Computed values

compound  space group  case  theory  remark  result  experiment
Cs4Mn2PdF12  I41/amd  -  r2SCAN+U  -  mean atomic volume 19 Å^3/atom  volume 18.65 Å³/atom (diffraction)
chalcopyrite silver selenogallate  -  vacancy on the Se sublattice  r2SCAN+rVV10 with HSE06 band edges  -  full width at half maximum of the emission band at 300 K for hole capture at charge -1 0.25 eV  -
InGaSe3  Cc, no. 9  -  r2SCAN  -  CBM effective mass 0.16 m_e  -
InSnCrCl6  P3, no. 143  -  HSE06  doubtful: it includes the strain energy of another functional's geometry  heat of formation -1.2 eV atom⁻¹  -
MgMnPd2  I4/mmm, no. 139  -  r2SCAN  -  mean atomic volume 15 Å^3/atom  -
AlN (aluminium nitride)  -  complex formed by substitutional Si on the Al site and substitutional Sc on the Al site  r2SCAN  -  E_b ((Sc_Al-Si_Al)[+] formed from Sc_Al[0] + Si_Al[+], isolated defects minus complex) 0.10 eV; E_b ((Sc_Al-Si_Al)[−] formed from Sc_Al[0] + Si_Al[−], isolated defects minus complex) 0.73 eV  -
Cd2Sn2As2BiSb  C2, no. 5  -  HSE06  doubtful: the gap is so narrow that the bands may be crossed or inverted  computed electronic band gap 0.1 eV  -
MgNi2O4  Cm, no. 8  -  r2SCAN+U  -  heat of formation -1.5 eV atom⁻¹  -
Sc2BiS  R-3m  (11-20) surface, 7.6 Å film  HLE17  -  average DOS within approximately ±0.2 eV of the Fermi level 0.642 states/eV per atom  -
Sn4Os3O14  Cmmm, no. 65  -  r2SCAN  -  ρ 8.73 g cm⁻³; formation energy ΔE_cp relative to the most competing phases 28 meV/atom; cohesive energy E_c 5.16 eV atom⁻¹; density of states at the Fermi level 0.13 per eV per atom  -
Ca2Ni4GaSn3  P-4m2, no. 115  -  r2SCAN  -  density of states at the Fermi level 0.57 per eV per atom  -
CsAg2AlF6  R-3  -  r2SCAN  -  CBM effective mass 0.53 m_e  -